Computed values

## tetragonal magnesium cobalt ruthenium phosphide (MgCoRuP₂) (space group I4̄m2, no. 119)
DFT (r2SCAN) results
Mg-site Vzz: -0.62 ×10²¹ V/m²
asymmetry parameter of the electric field gradient at Mg: 0.00
magnitude of CQ(Mg): 3.01 MHz
highest NQR transition frequency for Mg: 0.902 MHz
Co-site Vzz: -5.46 ×10²¹ V/m²
asymmetry parameter of the electric field gradient at Co: 0.00

## MgFeCr3AlO8 (space group R3m), N substituting for O (next to 3 Cr and 1 Fe), 1 in 16
DFT (r2SCAN) results
remark: not the ground state; doubtful: the run may have ended in a false, metastable or unconverged electronic or spin state
density of states within about 0.4 eV of the Fermi energy: 0.203 states/eV per atom
electron spin polarization in an energy window around EF: -89.95 %
maximum atom-resolved spin moment: 3.650 μB

## hexagonal strontium oxide(112̄16) surface (space group P6₃/mmc, no. 194)
DFT (r2SCAN) results
remark: on (1 1 −2 16), C next to Sr, H to O
energy of dissociatively adsorbed CH₄ with adjacent fragments, using the r²SCAN functional: -0.09 eV

## Mn₂.₅Zr₂.₅Si₃ (space group P6₃/mcm, no. 193), random substitutional alloy
DFT (r2SCAN) results
site-averaged size of the atomic-sphere spin moment on manganese: 3.40 μB
site-averaged size of the atomic-sphere spin moment on zirconium: 0.10 μB
site-averaged size of the atomic-sphere spin moment on silicon: 0.08 μB

## trigonal dimolybdenum boride (space group P3̄1m, no. 162)
DFT (r2SCAN) results
V/N: 13.1 Å³/atom
experiment: Mo2B (I4/mcm): volume = 12.15 Å³/atom (diffraction)

## ferroelectric sodium nitrite
DFT (r2SCAN) results
remark: without LO-TO splitting
highest phonon wavenumber at q = 0 (without LO–TO splitting): 1367 1/cm
experiment: highest zone-centre phonon = 1320 cm⁻¹ (ferroelectric, 298 K, A1 internal mode nu1, only TO modes listed)

## trigonal mercury tin selenide (HgSnSe) (space group P3m1, no. 156)
r2SCAN + SOC results
remark: The undoped crystal's own electrons and holes change the coefficient by 10 μV/K or more up to 10²⁰ per cm³ at 300 K, up to 10²¹ at 600 K and up to 10²¹ at 900 K, and the second set's often at heavier doping and lower temperature too. Those values, of which some even have their sign reversed, hang on the overlap, and on giving electrons and holes the same relaxation time. r2SCAN can close a real gap. HSE06 gives these bands no gap
undoped a-axis Seebeck coefficient at 300 K: 2 μV K⁻¹
undoped a-axis Seebeck coefficient at 600 K: 3 μV K⁻¹
undoped a-axis Seebeck coefficient at 900 K: 1 μV K⁻¹
intrinsic c-axis thermopower at 300 K: -37 μV K⁻¹
intrinsic c-axis thermopower at 600 K: -68 μV K⁻¹
intrinsic c-axis thermopower at 900 K: -86 μV K⁻¹

## orthorhombic chromium thorium sulfide (CrThS₃) (space group Pnma, no. 62)
DFT (r2SCAN) results
magnetization M: 0.00 μ_B/atom

## rhombohedral ScSbNi₂O₆ (space group R3, no. 146), -1.5% biaxial strain in the (11-20) plane, other dimensions held
DFT-PBEsol results
remark: not the ground state
lowest zone-center optical phonon frequency (negative if imaginary): 171.3 1/cm

## tetragonal Zr-Ti-W compound ZrTi₂W (space group P4/mmm, no. 123)
EAM (force field) results
remark: without LO-TO splitting
highest phonon wavenumber at q = 0 (without LO–TO splitting): 252 1/cm

## orthorhombic Y-Sc-In compound YSc₃In₄ (space group Pmma, no. 51)
DFT (r2SCAN) results
dNN(Sc–In): 3.12 Å
dNN(Y–In): 3.20 Å

## MgHf2ZrRh4 (space group R-3m)
DFT (r2SCAN) results
imaginary dielectric function ε2 (interband only) at 0.5 eV: 46
imaginary dielectric function ε2 (interband only) at 0.75 eV: 24
imaginary dielectric function ε2 (interband only) at 1 eV: 15
imaginary dielectric function ε2 (interband only) at 1.25 eV: 14
imaginary dielectric function ε2 (interband only) at 1.5 eV: 14
imaginary dielectric function ε2 (interband only) at 2 eV: 9.6